Table 4. Atomic electron affinity of some elements
Element	EA (eV)
chromium (Cr)	0.68
boron (B)	0.28
phosphorus (P)	0.75
nickel (Ni)	1.16
terbium (Tb)	0.13
lutetium (Lu)	0.24
cesium (Cs)	0.47
iodine (I)	3.06
palladium (Pd)	0.56
chlorine (Cl)	3.61